Calculated properties

We ran r2SCAN+rVV10 on cesium sodium chloride (Cs6Na3Cl2) (space group #127) and found that its theoretical density is 2.32 g/cm3 and its cohesive energy is 1.74 eV atom⁻¹.
When TaCr4Al intermetallic (space group #216) is calculated with r2SCAN, the Vzz(Ta) is 0.00 ×10²¹ V/m², the Vzz(Cr) is -3.09 ×10²¹ V/m², the electric field gradient asymmetry η at the chromium nucleus is 0.00, the magnitude of the Cr quadrupole coupling constant is 11.2 MHz, the maximum chromium nuclear quadrupole resonance (NQR) frequency is 5.61 MHz and the Vzz(Al) is 0.00 ×10²¹ V/m².
When rubidium yttrium ruthenium hydride (RbYRuH6) (space group #216) is calculated with PBE0, the lowest zone-center optical phonon frequency (negative if imaginary) is 56.29 cm-1.
We ran HSE06+D3 on AuPS2 (space group #8) (under uniaxial strain of +2.4% in the [001] direction) and found that its calculated bandgap energy is 0.9 eV.
We ran r2SCAN+U on francium zinc nickel fluoride (FrZnNiF6) (space group #74) and found that its Néel temperature is 49 K, its mean-field ordering temperature is 156 K, its paramagnetic Curie temperature θp is -136 K, its spin-wave bandwidth is 85 meV, its maximum magnon velocity v_max is 43 km s⁻¹ and its lowest magnon propagation speed is 10 km s⁻¹.
We ran r2SCAN with HSE06 band edges on O_{P} in SrZnPF (space group #129) (under the most favorable growth conditions for the defect) (remark: further charges may be stable) and found that its defect formation energy at the valence band maximum (q = +1) is 1.14 eV and its defect formation energy at the valence band maximum (q = -1) is 3.74 eV.
We ran r2SCAN+rVV10 on C12H16Br2CuN4O4 (space group #14) and found that its volume is 10 Å³/atom.
When tetragonal TlS (space group I4/mcm) is calculated with r2SCAN+rVV10, the elastic stiffness constant C11 is 53.9 GPa, the elastic stiffness constant C12 is 18.2 GPa, the elastic stiffness constant C13 is 19.0 GPa, the elastic stiffness constant C33 is 91.8 GPa, the elastic stiffness constant C44 is 11.0 GPa and the elastic stiffness constant C66 is 12.1 GPa.
We ran r2SCAN on CaAu4Sb (space group F-43m) and found that its Vzz(Ca) is 0.00 ×10²¹ V/m² and its Vzz(Sb) is 0.00 ×10²¹ V/m².
We ran r2SCAN on Na2Mn2GeS6 (space group #12) and found that its m* of holes at 4° from the a-axis is 1.9 m_0, its hole effective mass along the b axis is 5.5 m_0 and its mh at 4° to the (001) plane normal is 13 m_0.
When SiGe (space group #115) (biaxial ε∥ = +1%, (100) plane) is calculated with HSE06, the optical absorption threshold at 10 per micron is 2.687 eV, the reflectivity R(λ = 589 nm) is 34.68 %, the real refractive index (589 nm) is 3.865, the imaginary part of the refractive index at 589 nm is 0.032, the real refractive index (193 nm) is 1.111 and the imaginary part of the refractive index at 193 nm is 2.939.
When barium chromium selenide (BaCrSe3) (space group #221) is calculated with PET-OMat-S (machine-learned potential) (remark: not the ground state), the longitudinal wave speed cL in a polycrystal is 3.320 km s⁻¹, the aggregate shear-wave velocity VS is 1.320 km s⁻¹ and the Debye temperature (elastic) is 151.5 K.
When sodium zinc arsenide (NaZnAs) (space group #129) is calculated with r2SCAN+rVV10, the modulus of rigidity (G) is 27 GPa and the Young's modulus of elasticity is 67 GPa.
When electrons in the conduction band of Lu3BC3 (space group #63) is calculated with HSE06 + spin-orbit coupling, the Seebeck coefficient (1e+18 cm⁻³ doping, 900 K) is 2 μV K⁻¹, the Seebeck coefficient (1e+19 cm⁻³ doping, 900 K) is 2 μV K⁻¹, the Seebeck coefficient (1e+20 cm⁻³ doping, 900 K) is -1 μV K⁻¹ and the Seebeck coefficient (1e+21 cm⁻³ doping, 900 K) is -30 μV K⁻¹.
When AlGaSb2(110) with a Ta3B4 overlayer is calculated with r2SCAN, the interface energy E_int is 1.38 J/m2.
When RbCdClF2 (space group #99) is calculated with r2SCAN, the energy separation between the two highest valence bands is 0.00 eV.
When tungsten fluoride (WF5) (space group #15) is calculated with r2SCAN+U+rVV10 (remark: without LO-TO splitting), the top zone-centre optical mode is 730 cm-1. As measured, WF5 (C2/m) has a highest zone-centre phonon of 751 cm⁻¹ (powder, 295 K, ATR infrared spectroscopy).
When C10H11NOS (space group P-1) is calculated with r2SCAN+rVV10, the volume is 9 Å³/atom. Experimentally, it has a volume of 9.58 Å³/atom (298 K, diffraction).
We ran r2SCAN+U on scandium vanadium oxide (ScV2O6) (space group #8) (at a temperature of 300 K) and found that its phonon thermal conductivity is 2.8 W m-1 K-1, its lattice thermal conductivity without isotope scattering is 2.8 W m-1 K-1, its lattice thermal conductivity at a crystallite size of 100 nm is 2.5 W m-1 K-1, its lattice contribution to the thermal diffusivity is 1.2 mm²/s, its volumetric heat capacity at constant volume is 2.27 MJ/(m³ K) and its heat-capacity-weighted anharmonic linewidth-to-frequency ratio in percent is 4.2.
We ran HSE06 on Ti2O(PO4)2 (space group #12) and found that its calculated smallest valence-to-conduction band separation at the same k-point is 4.40 eV and its calculated band-gap energy (incl. SOC) is 4.28 eV.
When strontium hafnium vanadium oxide (Sr3HfV2O9) (space group #5) is calculated with r2SCAN+U, the paramagnetic Curie temperature θp is 29 K.
When Ir(SO4)2 (space group C2/m) is calculated with HSE06, the calculated bandgap energy is 1.5 eV.
We ran r2SCAN+rVV10 shifted to the HSE06 gap on rubidium selenide (Rb2Se) (space group #62) and found that its calculated absorption onset energy minus bandgap is 0.18 eV, its threshold energy for direct absorption of 10 per micrometer is 3.82 eV, its absorption coefficient at 589 nm from direct transitions is 0.00 per μm and its theoretical maximum power conversion efficiency of a 0.5 μm thick solar cell from direct absorption is 5.4 %.
When Ge on Al's site next to a vacancy of O in alpha-Al2O3 (space group R-3c) is calculated with HSE06 (remark: Ge_Al–v_O can rearrange into a lower defect), the binding energy of the complex (energy released on pairing) for Fermi energy at the valence band edge is -0.91 eV, the binding energy of the complex (energy released on pairing) for Fermi energy at mid-gap is 1.95 eV and the binding energy of the complex (energy released on pairing) for neutral pair from neutral constituents is 2.19 eV.
We ran r2SCAN on YAuAs2 (space group Cmce) and found that its shortest As–As distance is 2.54 angstrom, its nearest-neighbour Au–As distance is 2.71 angstrom and its nearest-neighbour Y–As distance is 2.93 angstrom.
We ran HSE06 on Sn2Si2CGe3 (space group #38) and found that its lowest zone-center optical phonon frequency (negative if imaginary) is 49.35 cm-1.
We ran r2SCAN+rVV10 on rubidium mercury palladium chloride (Rb2Hg2PdCl8) (space group #12) and found that its pressure coefficient of the band gap dE_g/dP is -53.2 meV/GPa, its calculated band gap volume deformation potential is 0.98 eV, its calculated aV (lowest direct gap) is 0.94 eV and its modulus of hydrostatic compression is 18.4 GPa.
When Pbcn W2C(101) on F-43m TbNiSb(110) is calculated with r2SCAN+rVV10, the minimum interfacial distance is 1.93 angstrom and the interfacial dipole energy is 0.84 eV.
We ran r2SCAN and r2SCAN+rVV10 on GeS (space group #11) and found that its static relative permittivity is 24. Experiment gives GeS (Pnma) a static permittivity of 25.1 (along c).
We ran r2SCAN+U+rVV10 on VOBr (space group #59) (at a temperature of 600 K) and found that its median vg of heat-carrying phonons along the direction of lowest κ is 1.4 km s⁻¹ and its median heat-carrier lifetime in the least thermally conductive direction is 19 ps.
When yttrium zirconium arsenide (YZrAs) (space group #129) is calculated with r2SCAN, the (ρλ)_max (worst transport axis) is 43.0 ×10⁻¹⁶ Ω m² and the spin polarization of the current is 27 %.
When Ca2AlTiSi2O9F (space group #1) is calculated with r2SCAN, the static relative permittivity is 12.